Calculated properties

Formula & Symmetry & Case & experiment & Functional & Remark & Result \\
\hline
MnCu2Zn6 (001) & C2/m & thickness t = 11.3 Å & - & DFT-r2SCAN & not the ground state & density of states within about 0.2 eV of the Fermi level 0.388 states/eV per atom; largest spin moment on one atom 3.829 μB \\
Mo5Al & C2/m & - & - & DFT-r2SCAN & - & plasma frequency 3.64 eV; rms Fermi velocity 3.85 ×10⁵ m/s; resistivity times mean free path 15.6 ×10⁻¹⁶ Ω m²; lowest plasma frequency 3.47 eV; highest plasma frequency 3.91 eV; resistivity times mean free path along best axis 15.1 ×10⁻¹⁶ Ω m² \\
LaAuGa2 & Cmcm & - & - & DFT-r2SCAN & - & plasma frequency 4.58 eV; rms Fermi velocity 6.12 ×10⁵ m/s; resistivity times mean free path 14.9 ×10⁻¹⁶ Ω m²; lowest plasma frequency 3.18 eV; highest plasma frequency 5.33 eV; resistivity times mean free path along best axis 11.1 ×10⁻¹⁶ Ω m² \\
RbPb2NpBr8 & P2/m & - & - & r2SCAN+U & - & mean Bader basin volume (Rb) 28.5 Å³; mean Bader basin volume (Pb) 26.8 Å³; mean Bader basin volume (Np) 22.4 Å³; mean Bader basin volume (Br) 43.1 Å³ \\
SrBiCuOSe2 & P21/m & - & - & r2SCAN + spin-orbit coupling & The undoped crystal's own electrons and holes change the coefficient by 10 μV/K or more up to 10¹⁸ per cm³ at 600 K and up to 10¹⁹ at 900 K, and the second set's often at heavier doping and lower temperature too. Those values, of which some even have their sign reversed, hang on the gap, and on giving electrons and holes the same relaxation time. r2SCAN usually makes a gap too narrow. HSE06 gives these bands a gap of 1.40 eV & undoped conductivity over relaxation time (600 K) 0.0040 ×10¹⁸ per Ω m s; undoped conductivity over relaxation time (900 K) 0.090 ×10¹⁸ per Ω m s \\
film of Mg (0001) [P63/mmc] on Ta3B2 (100) [P4/mbm] & - & - & - & r2SCAN+rVV10 & - & work of separation 2.46 J/m²; shortest distance across 2.36 Å; contact potential -0.44 eV \\
V(SeO3)2 & P21/c & - & - & r2SCAN+U shifted to the HSE06 gap & - & refractive index at long wavelengths 1.99; electronic permittivity 3.97; refractive index at 589 nm 2.08; birefringence at long wavelengths 0.150; birefringence at 589 nm 0.181; onset of direct absorption at 1 per μm 2.60 eV \\
Co7Cu & Fm-3m & - & - & DFT-PBEsol & - & formation energy 0.08 eV/atom \\
LaNpSn6 & P4/mmm & - & - & DFT-r2SCAN & - & electrons per atom (filled shells, La 5d) 2.4; band centre from the Fermi level (filled shells, La 5d) -3.00 eV; electrons per atom (filled shells, La 4f) 0.2; band centre from the Fermi level (filled shells, La 4f) -1.18 eV; electrons per atom (filled shells, Np 6d) 2.6; band centre from the Fermi level (filled shells, Np 6d) -3.33 eV \\
amorphous 43.7SnO2-41.4ZnO-14.9Ga2O3 (mol%) & - & - & - & r2SCAN+rVV10 & a learned potential made the glass & density 6.04 g/cm³ \\
Sr2TaMoO6 & Fm-3m & - & - & DFT-HSE06 & - & electronic permittivity 5.29; refractive index 2.30; birefringence 0.000; reflectance below the gap 0.155; electronic polarisability 18.7 Å³ per formula unit \\
B2AsP (102) & I-42d & - & - & r2SCAN+rVV10 & - & surface energy 2.04 J/m2 \\
KNb3O6(TeO3)2 & Pbcm & - & - & DFT-r2SCAN & - & nearest neighbours (Nb–O) 1.80 Å; nearest neighbours (Te–O) 1.88 Å; nearest neighbours (K–O) 2.88 Å \\
SnSe5 (001) & C2/m & terminated by Se over Se and Se, from the bulk band edges & - & DFT-HSE06 & - & surface ionization energy 5.81 eV \\
Ni5Ru & Cmmm & - & - & DFT-r2SCAN & - & Curie temperature 1110 K; mean field temperature 1450 K; Curie Weiss temperature 1420 K; magnon bandwidth 1190 meV \\
half-Heusler TiPtGe & F-43m & -0.8% biaxial strain in the (001) plane & - & DFT-HSE06 & - & theoretical band gap 1.64 eV \\
SrCaRh2Zn & Imm2 & - & - & DFT-r2SCAN & - & mean Bader charge (Sr) 1.25 e; mean Bader charge (Ca) 1.32 e; mean Bader charge (Rh) -1.24 e; mean Bader charge (Zn) -0.09 e \\
BaTi6O13 & P-1 & - & - & DFT-r2SCAN & - & mean phonon frequency (Ba) 86 cm-1; mean phonon frequency (Ti) 301 cm-1; mean phonon frequency (O) 436 cm-1 \\
GeSi5N8 & F-43m & 4 GPa & - & evGW0@r2SCAN & - & theoretical band gap 5.22 eV \\
3R-MoS2 & R3m & - & MoS2 (P63/mmc): highest zone-centre phonon 470 cm⁻¹ (300 K, infrared reflectivity) & DFT (LDA) & without LO-TO splitting & highest zone-center phonon 471 cm-1 \\
Ir4Cu2B3 & Amm2 & - & - & DFT-r2SCAN & - & mean Bader basin volume (Ir) 15.3 Å³; mean Bader basin volume (Cu) 10.9 Å³; mean Bader basin volume (B) 6.0 Å³ \\
Ga4Se3S (001) & P2/m & - & - & r2SCAN+rVV10 & - & surface energy 0.12 J/m2 \\
BaSrMgAsP & Cmc21 & at 300 kelvin & - & r2SCAN+rVV10 & - & median free path (heat carriers) 39 nm; median speed (heat carriers) 2.2 km/s; median lifetime (heat carriers) 16 ps \\
YInGa2S6 & C2/c & - & - & DFT-r2SCAN & - & field gradient Vzz (Ga) -2.30 ×10²¹ V/m²; field gradient's asymmetry (Ga) 0.87; quadrupole coupling size (Ga) 9.53 MHz; highest NQR line (Ga) 5.33 MHz \\